{"formula": "ScAl2", "sg": "P63/mmc", "xc": "r2SCAN", "ΔH_f [eV/atom]": -0.52, "measured": "ScAl2 (Fd-3m): formation enthalpy -141.6 kJ/mol, or -0.4892 eV/atom (reaction calorimetry)"}
{"formula": "CaScZr2N4", "sg": "Imma", "xc": "r2SCAN", "absorption cross section per unit volume of a small sphere in water from 400 to 700 nm [μm²/μm³]": 4.3, "absorption cross section per unit volume of a small sphere in water from 700 to 1350 nm [μm²/μm³]": 30}
{"formula": "BeAs2", "sg": "No. 15", "xc": "r2SCAN", "shear modulus of elasticity [GPa]": 59, "Young's modulus of elasticity [GPa]": 140}
{"formula": "BaHSBr", "sg": "No. 186", "xc": "r2SCAN", "mean atomic volume [A^3/atom]": 29.9}
{"formula": "cubic Y2O3", "sg": "Ia-3", "case": "Hf on Y's site next to N on O's site", "xc": "PBE0", "remark": "Hf_Y–N_O(+5) may not be converged", "(3+/5+) CTL above the VBM [eV]": 1.37}
{"formula": "Al2Ba3Ge4", "sg": "No. 12", "xc": "r2SCAN", "ΔH_f [eV/atom]": -0.56}
{"formula": "CuYRbSe3", "sg": "No. 11", "xc": "r2SCAN+rVV10", "density of electronic states at ε_F [per eV per atom]": 0.60}
{"formula": "ordered Mg0.25Hg0.75Te", "sg": "No. 121", "xc": "LDA", "mean atomic volume [A^3/atom]": 32.9}
{"formula": "stishovite (SiO2)", "case": "-3% [100] uniaxial strain", "xc": "PBEsol", "remark": "without LO-TO splitting", "highest-frequency Γ mode without LO–TO splitting [cm-1]": 943, "measured": "unstrained SiO2 (rutile (stishovite), P42/mnm): highest zone-centre phonon 967 cm⁻¹ (Raman scattering)"}
{"formula": "GaZn3Y", "sg": "No. 107", "xc": "r2SCAN", "ε′(633 nm)": -0.20, "imaginary part of the dielectric constant at a wavelength of 633 nm": 15}
{"formula": "MgPt6Zn", "sg": "P4/mmm", "xc": "r2SCAN", "total DOS at the Fermi energy calculated with SOC [per eV per atom]": 0.96, "binding energy per atom relative to free atoms (SOC included) [eV/atom]": 4.72}
{"formula": "Ba4RuO6", "sg": "R-3c", "xc": "HSE06", "computed band gap [eV]": 1.89}
{"formula": "Ta3Ti3N7", "sg": "No. 146", "xc": "PBEsol", "ΔH_f [eV/atom]": -1.54}
{"formula": "PaHSeBr", "sg": "No. 160", "xc": "r2SCAN+rVV10", "occupation n_6d per Pa atom": 2.5, "occupation n_5f per Pa atom": 1.8, "protactinium 5f band centre (filled states only, Fermi level at zero) [eV]": -1.69, "occupation n_1s per H atom": 1.0, "hydrogen 1s band centre (filled states only, Fermi level at zero) [eV]": -5.09, "occupation n_4p per Se atom": 4.3}
{"formula": "Pt(001)/orthorhombic perovskite-structured NaTaO3(010) interface", "xc": "r2SCAN+rVV10", "interfacial separation [Å]": 2.25}
{"formula": "CoMg30SrO32", "sg": "No. 123", "xc": "r2SCAN+U", "Co quadrupolar coupling magnitude [MHz]": 106, "highest-frequency Co NQR line [MHz]": 21.6}